Computed values

formula & space group & system & method & remark & result & measured \\
\hline
Br4GaNa & Pnma & - & DD-RSH-CAM & - & calculated width of the largest electronic gap close to E_F 6.747 eV; calculated ε(lowest unoccupied) − ε(highest occupied) 6.747 eV & - \\
GeO8Si2Sn & P-4 & - & DD-r2SCANH & - & calculated width of the largest electronic gap close to E_F 8.370 eV; calculated ε(lowest unoccupied) − ε(highest occupied) 8.370 eV & - \\
rock salt GaN & Fm-3m & - & HSE12 & - & calculated width of the largest electronic gap close to E_F 2.405 eV; calculated ε(lowest unoccupied) − ε(highest occupied) 2.405 eV & GaN (2H, P63mc): band gap 3.4 eV \\
λ-MnO2 & - & neutral F(i), periodic cell with 24 atoms & hybrid DFT (HSE06) & not the ground state & calculated width of the largest electronic gap close to E_F 2.248 eV; calculated ε(lowest unoccupied) − ε(highest occupied) 2.248 eV; net μ_spin per cell 25 μB; largest local spin magnetic moment μ_spin 2.845 μB & undoped MnO2 (phase not stated): band gap 0.25 eV \\
CdMgO4Zn2 & Cmmm & neutral Cd(Zn), periodic cell with 32 atoms & hybrid DFT (HSE06) & - & calculated width of the largest electronic gap close to E_F 2.515 eV; calculated ε(lowest unoccupied) − ε(highest occupied) 2.515 eV & - \\
N3Sc2Y & P21/m & neutral V(N) (next to 5 Sc and 1 Y), periodic cell with 24 atoms & hybrid DFT (HSE06) & - & calculated width of the largest electronic gap close to E_F 0.588 eV; calculated ε(lowest unoccupied) − ε(highest occupied) 0.000 eV & - \\
Ag2BeSe4Si & I-4 & Co(Ag) (site 1 of 2), 1 in every 10 substituted & hybrid DFT (HSE06) & doubtful & calculated width of the largest electronic gap close to E_F 1.302 eV & - \\
ilmenite-type GeMgO3 & - & Se(Ge), 1 in every 8 substituted & r2SCAN+rVV10 & - & calculated width of the largest electronic gap close to E_F 3.220 eV; calculated ε(lowest unoccupied) − ε(highest occupied) 3.220 eV & undoped GeMgO3 (Pbca): optical gap 5.68 eV (polycrystal, 295 K, diffuse reflectance) \\
In3P2Sb & P3m1 & - & B1WC & - & calculated width of the largest electronic gap close to E_F 0.341 eV; calculated ε(lowest unoccupied) − ε(highest occupied) 0.341 eV & - \\
CsAsH & C2/m & Si substituting for As, 1 in 12 & hybrid DFT (HSE06) & - & calculated width of the largest electronic gap close to E_F 1.037 eV; calculated ε(lowest unoccupied) − ε(highest occupied) 1.037 eV; net μ_spin per cell 1 μB; largest local spin magnetic moment μ_spin 0.059 μB & - \\
O11SrTa2V2 & Cm & Zr(Ta) (site 2 of 2), 1 in every 4 substituted & HISS & doubtful & calculated width of the largest electronic gap close to E_F 3.463 eV & - \\
In4MgO8Zn & R3m & neutral V(O) (next to 2 In, 1 Mg and 1 Zn), periodic cell with 28 atoms & r2SCANh & doubtful & calculated width of the largest electronic gap close to E_F 1.057 eV & - \\
CdSeTe2Zn2 & I-4m2 & - & hybrid DFT (HSE06) & - & calculated width of the largest electronic gap close to E_F 1.720 eV; calculated ε(lowest unoccupied) − ε(highest occupied) 1.720 eV & - \\
Cu4Ga3AlO8 & P2/m & neutral Ga vacancy (site 1 of 3), 32-atom cell & hybrid DFT (HSE06) & - & calculated width of the largest electronic gap close to E_F 1.268 eV; calculated ε(lowest unoccupied) − ε(highest occupied) 0.000 eV; net μ_spin per cell 3 μB; largest local spin magnetic moment μ_spin 0.284 μB & - \\
AuKPRb & P21/m & - & hybrid DFT (HSE06) & - & calculated width of the largest electronic gap close to E_F 1.497 eV; calculated ε(lowest unoccupied) − ε(highest occupied) 1.497 eV & - \\
inverse spinel Fe2NiO4 & Imma & - & DFT (r2SCAN) & - & calculated width of the largest electronic gap close to E_F 0.469 eV; calculated ε(lowest unoccupied) − ε(highest occupied) 0.469 eV & - \\